InAlS2 in No. 12
functional: rev-vdW-DF2
electronic density of states near the Fermi level (within about 0.2 eV): 0.074 states/eV per atom
ΔE relative to I4/mcm: 59.98 meV per atom

Ta8Rh, (110)-oriented slab, about 14 Å thick, with V for the outermost Ta
functional: r2SCAN
electronic density of states near the Fermi level (within about 0.2 eV): 1.074 states/eV per atom
spin polarisation near the Fermi level: 7.25 %
largest local magnetic moment (spin contribution): 2.455 μB

Mn2AgAl3 in P4/mmm, -4.5% uniaxial strain along [001]
functional: WC
electronic density of states near the Fermi level (within about 0.2 eV): 0.575 states/eV per atom
spin polarisation near the Fermi level: -43.25 %
largest local magnetic moment (spin contribution): 1.857 μB
MAE (positive for easy axis): 0.089 meV per atom
uniaxial magnetocrystalline anisotropy constant Ku (positive for easy axis): 1.049 MJ/m³
mL (most magnetic element): 0.045 μB

Rh2PdZn3 in No. 123, +0.5% biaxial strain in the (100) plane
functional: PBEsol
electronic density of states near the Fermi level (within about 0.2 eV): 0.421 states/eV per atom
E(ε) − E(0): 0.430 meV per atom
avg. in-plane stress (+ = tension): 1.016 GPa

BaIr in No. 194
functional: BEEF-vdW
electronic density of states near the Fermi level (within about 0.2 eV): 0.483 states/eV per atom
avg. Fermi velocity vF: 6.212 10⁵ m/s

AgGeSeS2 in C2/m, +3% biaxial strain in the (001) plane, other dimensions held
functional: optB88-vdW
electronic density of states near the Fermi level (within about 0.2 eV): 0.636 states/eV per atom

Ir2Si in No. 62, (001) surface, 7.6 Å film
functional: HSE06
electronic density of states near the Fermi level (within about 0.2 eV): 0.362 states/eV per atom

D019 Fe3Sn in P63/mmc, -1.2% biaxial strain in the (0001) plane
functional: PBEsol
electronic density of states near the Fermi level (within about 0.2 eV): 0.612 states/eV per atom
spin polarisation near the Fermi level: -16.85 %
largest local magnetic moment (spin contribution): 2.216 μB
E(ε) − E(0): 2.895 meV per atom
avg. in-plane stress (+ = tension): -3.285 GPa
measured: unstrained Fe3Sn (P63/mmc): ordered moment = 2.2 μB (for Fe, saturation magnetisation)

Mo2Rh3Ag3 in Amm2
functional: HSE06
electronic density of states near the Fermi level (within about 0.2 eV): 0.630 states/eV per atom

L12 VIr3
functional: PBEsol
electronic density of states near the Fermi level (within about 0.2 eV): 0.564 states/eV per atom
avg. Fermi velocity vF: 4.690 10⁵ m/s
G_Hill: 234.6 GPa
E_VRH: 577.5 GPa
elastic tensor component C11: 587.1 GPa
elastic tensor component C12: 242.6 GPa

Ba2TiTaO6 in No. 225
functional: HSE06
electronic density of states near the Fermi level (within about 0.2 eV): 0.193 states/eV per atom

α-MoB2 in P6/mmm, +0.5% uniaxial strain along [1-100]
functional: HSE06
electronic density of states near the Fermi level (within about 0.2 eV): 0.395 states/eV per atom
avg. Fermi velocity vF: 7.826 10⁵ m/s
E(ε) − E(0): 0.291 meV per atom
axial stress under uniaxial loading (tensile positive): 2.195 GPa

BaCaSb in No. 129, (100) surface, 4.9 Å film
functional: PBEsol
electronic density of states near the Fermi level (within about 0.2 eV): 1.662 states/eV per atom

ScWFe in No. 74
functional: MGGAC
electronic density of states near the Fermi level (within about 0.2 eV): 0.590 states/eV per atom
spin polarisation near the Fermi level: 5.24 %
largest local magnetic moment (spin contribution): 1.747 μB

ZrIr5P in No. 123
functional: PBEsol
electronic density of states near the Fermi level (within about 0.2 eV): 0.495 states/eV per atom
G_Hill: 147.0 GPa
E_VRH: 378.6 GPa
elastic tensor component C11: 462.6 GPa
elastic tensor component C12: 218.4 GPa
elastic tensor component C13: 205.1 GPa

VPtB in Cmcm, (001) surface, 4.4 Å film
functional: r2SCAN+SOC
electronic density of states near the Fermi level (within about 0.2 eV): 0.812 states/eV per atom

TaPtGa in No. 194
functional: PBEsol
electronic density of states near the Fermi level (within about 0.2 eV): 0.632 states/eV per atom

Pd5AuBi4 in No. 71
functional: r2SCAN
electronic density of states near the Fermi level (within about 0.2 eV): 0.444 states/eV per atom

HfZr2NbN4 in No. 139
functional: r2SCAN
electronic density of states near the Fermi level (within about 0.2 eV): 0.378 states/eV per atom

IrNiCuAl in No. 216
functional: r2SCAN+SOC
electronic density of states near the Fermi level (within about 0.2 eV): 0.449 states/eV per atom

PdCuGa in No. 107
functional: BEEF-vdW
electronic density of states near the Fermi level (within about 0.2 eV): 0.341 states/eV per atom
avg. Fermi velocity vF: 9.210 10⁵ m/s

BaPd2Au4 in No. 139, (101) surface, 12.9 Å film
functional: BEEF-vdW
remark: doubtful
electronic density of states near the Fermi level (within about 0.2 eV): 0.341 states/eV per atom

Ti3MoC2As2 in No. 156
functional: r2SCAN
electronic density of states near the Fermi level (within about 0.2 eV): 0.235 states/eV per atom

BaZnSn2 in No. 63, (001) surface, 7.1 Å film
functional: r2SCAN
remark: doubtful
electronic density of states near the Fermi level (within about 0.2 eV): 0.505 states/eV per atom